First-principles data

According to r2SCAN meta-GGA, RbErMgBr6 (space group P312, No. 149) has an ε∞ (r2SCAN) of 2.85.
At the r2SCAN meta-GGA level, CaMnAs2 (space group Fmm2, No. 42) shows a net magnetization of 0.00 μ_B/atom.
At the r2SCAN meta-GGA level, the (11-20) surface of MgHfAs2 (space group R-3m) (9.5 Å film) shows a surface energy per unit area of 1.24 J/m^2.
At the optB86b-vdW level, Ti3Si2 (space group P4/mbm, No. 127) shows a theoretical density of 4.40 g/cm3, a formation energy ΔEcp relative to the most competing phases of 14 meV per atom and a DOS(EF) of 0.87 per eV per atom.
According to HSE06+D3, C6H4S4 (space group P-1, No. 2) has a V/N of 14.9 Å³/atom. As measured, C6H4S4 (P-1) has a volume of 14.46 Å³/atom (100 K, diffraction).
At the r2SCAN+rVV10 level, KCu2VCl8 (space group P-1, No. 2) shows a hole eff. mass (5° from c) of 7.0 mₑ and a mh at 5° to [100] of 14 mₑ.
According to r2SCAN meta-GGA, YCoRhSi2 (space group I-4m2, No. 119) has a spectral extent of optical hyperbolicity of 0.00 eV and a mean interband ε″ (800–2500 nm) of 33.
At the r2SCAN meta-GGA level, Sr3Ir4Ga4 (space group I-43m, No. 217) shows an ε″ (interband, 0.5 eV) of 73, an ε″ (interband, 0.75 eV) of 43, an ε″ (interband, 1 eV) of 38, an ε″ (interband, 1.25 eV) of 24, an ε″ (interband, 1.5 eV) of 17 and an ε″ (interband, 2 eV) of 9.8.
At the MACE-MPA-0 (machine-learned potential) level, Zn2SnSiAs4 (space group I-42m, No. 121) (at p = 1.5 GPa) shows a lowest optical-branch frequency at the BZ center (negative for an imaginary mode) of 71.00 cm-1.
At the r2SCAN meta-GGA level, Li23Sr6 (space group Fm-3m, No. 225) shows a free-carrier plasma energy without interband screening of 3.87 eV, a lowest volume plasmon energy Ep of 5.74 eV, a Q_LSP (−ε′/ε″) at 633 nm of 5.1, a solar absorptance αs (opaque) of 11 %, a luminous transmittance T_lum for a 10 nm thin film of 71 % and a mean interband ε″ (800–2500 nm) of 11.
According to r2SCAN meta-GGA, ScHfZnCd (space group P4mm) (on the lattice of ScHfZnIn) has an average nearest-neighbor distance of 2.927 Å and a Cd-site bond length averaged over the 12 nearest neighbours of 3.125 Å.
At the r2SCAN+rVV10 level, Ag3TcBr2Cl6 (space group C2/m) shows a theoretical E_gap of 0.00 eV.
According to r2SCAN meta-GGA, HfTiMn3Si (space group P6_3mc, No. 186) (remark: the magnetic order is undecided) has a net magnetization of 0.21 μ_B/atom.
According to r2SCAN meta-GGA, Li3GdP2 (space group P-3m1, No. 164) (at 600 kelvin) has a κL along a in a single 100 nm grain of 1.9 W/m-K, a lattice contribution to the thermal conductivity along b within one grain of size 100 nm of 1.9 W/m-K and a lattice thermal conductivity κL of an individual 100 nm crystallite along the c axis of 1.3 W/m-K.
According to r2SCAN+U, Cr2TiO5 (space group C2/c, No. 15) has an incompressibility of 204 GPa.
At the HISS level, TaNiGa (space group P-62m, No. 189) shows a theoretical E_gap of 0.00 eV.